In the gas phase, thallium has an electron affinity of 0.32 eV as a free atom.

The electron affinity of lead is 0.36 eV.

What is the electron affinity of bismuth? It is 0.94 eV.

The electron affinity of astatine is 2.42 eV.

What is the electron affinity of radon? It is zero or negative, since the atom doesn't bind an extra electron.

Tables give the electron affinity of thorium as 0.61 eV.

Uranium's electron affinity is 0.31 eV.